K₃NpPu₃Te₈ in R-3m, no. 166
functional: r2SCAN+rVV10
energy above hull (E_hull): 44 meV per atom
cohesive energy per atom: 3.95 eV atom⁻¹
density ρ: 6.05 g/cm^3

NaLiB₄O₇ in Fdd2, no. 43
functional: DFT-r2SCAN
energy above hull (E_hull): 0.0 meV per atom
cohesive energy per atom: 6.21 eV atom⁻¹
density ρ: 2.57 g/cm^3
experiment: density = 2.563 g/cm³ (calculated from X-ray cell, X-ray diffraction)

LiLaP₄O₁₂ in C2/c, no. 15
functional: DFT-r2SCAN
energy above hull (E_hull): 0.0 meV per atom
cohesive energy per atom: 5.63 eV atom⁻¹
density ρ: 3.26 g/cm^3

Sr₉Co₂Mn₅O₂₁ in C2/c, no. 15
functional: r2SCAN+U
energy above hull (E_hull): 2 meV per atom
density ρ: 5.27 g/cm^3

Cs3TlMn2Br8 in P-3m1
functional: r2SCAN+U+rVV10
energy above hull (E_hull): 79 meV per atom
density ρ: 4.09 g/cm^3
spin-orbit-corrected formation energy per atom: -1.510 eV atom⁻¹

Fr3As2Br9 in P-3m1
functional: r2SCAN+rVV10
energy above hull (E_hull): 0.0 meV per atom
density ρ: 5.26 g/cm^3
spin-orbit-corrected formation energy per atom: -1.214 eV atom⁻¹

CsLi₂(NH₂)₃ in Cmcm, no. 63
functional: r2SCAN+rVV10
energy above hull (E_hull): 0.0 meV per atom
cohesive energy per atom: 3.26 eV atom⁻¹
density ρ: 2.55 g/cm^3

MgTeO₄ in Pnc2, no. 30
functional: DFT-r2SCAN
energy above hull (E_hull): 21 meV per atom
cohesive energy per atom: 4.31 eV atom⁻¹
density ρ: 5.45 g/cm^3
spin-orbit-corrected formation energy per atom: -1.742 eV atom⁻¹

C₁₂H₁₀Cu₂N₄O₈ in P2₁/c, no. 14
functional: r2SCAN+rVV10
energy above hull (E_hull): 236 meV per atom
cohesive energy per atom: 5.04 eV atom⁻¹
density ρ: 2.23 g/cm^3

ordered AlSBr₀.₅Cl₀.₅ in Cm, no. 8
functional: r2SCAN+rVV10
energy above hull (E_hull): 20 meV per atom
cohesive energy per atom: 4.11 eV atom⁻¹
density ρ: 2.60 g/cm^3

MgAs₂O₆ in P6₃/mcm, no. 193
functional: DFT-r2SCAN
energy above hull (E_hull): 47 meV per atom
cohesive energy per atom: 4.44 eV atom⁻¹
density ρ: 4.84 g/cm^3

RbTlCu₂I₄ in I222, no. 23
functional: r2SCAN+rVV10
energy above hull (E_hull): 86 meV per atom
cohesive energy per atom: 2.78 eV atom⁻¹
density ρ: 5.25 g/cm^3
spin-orbit-corrected formation energy per atom: -0.593 eV atom⁻¹

BaLa₂In₂S₇ in Pbam, no. 55
functional: DFT-r2SCAN
energy above hull (E_hull): 0.0 meV per atom
cohesive energy per atom: 4.78 eV atom⁻¹
density ρ: 4.83 g/cm^3

Pb₃TeO₆ in R-3, no. 148
functional: DFT-r2SCAN
energy above hull (E_hull): 48 meV per atom
cohesive energy per atom: 3.99 eV atom⁻¹
density ρ: 8.26 g/cm^3
spin-orbit-corrected formation energy per atom: -1.114 eV atom⁻¹

Rb₃Ac₂PuS₆ in C2/m, no. 12
functional: r2SCAN+rVV10
energy above hull (E_hull): 9 meV per atom
cohesive energy per atom: 4.79 eV atom⁻¹
density ρ: 5.10 g/cm^3
spin-orbit-corrected formation energy per atom: -2.090 eV atom⁻¹

MoO2F2 in Pmc21
functional: r2SCAN+rVV10
energy above hull (E_hull): 61 meV per atom
cohesive energy per atom: 5.08 eV atom⁻¹
density ρ: 2.81 g/cm^3
experiment: MoO2F2 (phase not stated): density = 3.494 g/cm³ (298 K)

Tl3DyAs2O6 in P-3m1
functional: DFT-r2SCAN
remark: 4f levels left out
energy above hull (E_hull): 16 meV per atom
density ρ: 7.67 g/cm^3
spin-orbit-corrected formation energy per atom: -1.670 eV atom⁻¹

KIn₂CrCl₆ in P2₁/c, no. 14
functional: r2SCAN+U+rVV10
energy above hull (E_hull): 52 meV per atom
density ρ: 3.26 g/cm^3

Li₂Cu₂(SO₄)₃ in C2/c, no. 15
functional: r2SCAN+U
energy above hull (E_hull): 27 meV per atom
density ρ: 3.26 g/cm^3

NbWO5 in C2/c
functional: r2SCAN+U
remark: One compound that might be among its lowest competing phases, W8O21 (from the Materials Project, space group Pbam, with 116 atoms in its primitive cell), went uncalculated, so the energy above the hull may be too low
energy above hull (E_hull): 32 meV per atom

CsRuP₄O₁₂ in P2₁, no. 4
functional: DFT-r2SCAN
energy above hull (E_hull): 0.0 meV per atom
cohesive energy per atom: 5.17 eV atom⁻¹
density ρ: 3.51 g/cm^3

LiBaAlAs₂ in C2/m, no. 12
functional: DFT-r2SCAN
energy above hull (E_hull): 19 meV per atom
cohesive energy per atom: 3.63 eV atom⁻¹
density ρ: 4.41 g/cm^3

Li4FeAlO6 in C2
functional: r2SCAN+U
energy above hull (E_hull): 0.0 meV per atom
density ρ: 3.53 g/cm^3

Ba3PbSn2O9 in P-3m1
functional: DFT-r2SCAN
energy above hull (E_hull): 9 meV per atom
cohesive energy per atom: 5.01 eV atom⁻¹
density ρ: 7.57 g/cm^3
spin-orbit-corrected formation energy per atom: -2.251 eV atom⁻¹

CaNi2O3(O2) in Pmmn
functional: r2SCAN+U
energy above hull (E_hull): 124 meV per atom
density ρ: 3.84 g/cm^3

CsFeBr₄ in Pnma, no. 62
functional: r2SCAN+U+rVV10
energy above hull (E_hull): 11 meV per atom
density ρ: 3.84 g/cm^3

RbLiPdF₆ in P312, no. 149
functional: DFT-r2SCAN
energy above hull (E_hull): 23 meV per atom
cohesive energy per atom: 3.60 eV atom⁻¹
density ρ: 3.57 g/cm^3

K₃SrNp₂O₉ in P3m1, no. 156
functional: r2SCAN+U
energy above hull (E_hull): 70 meV per atom
density ρ: 5.53 g/cm^3

RbRu(HF₂)F₄ in P1, no. 1
functional: DFT-r2SCAN
energy above hull (E_hull): 32 meV per atom
cohesive energy per atom: 3.82 eV atom⁻¹
density ρ: 3.64 g/cm^3

Ba₇SnBi₂O₂ in I4/mmm, no. 139
functional: r2SCAN+rVV10
energy above hull (E_hull): 6 meV per atom
cohesive energy per atom: 4.19 eV atom⁻¹
density ρ: 6.07 g/cm^3
spin-orbit-corrected formation energy per atom: -1.693 eV atom⁻¹

HoY₂N₃ in P-3m1, no. 164
functional: DFT-r2SCAN
remark: 4f levels left out
energy above hull (E_hull): 1 meV per atom
density ρ: 7.33 g/cm^3

VP₄O₁₂ in C2/c, no. 15
functional: r2SCAN+U
energy above hull (E_hull): 29 meV per atom
density ρ: 2.80 g/cm^3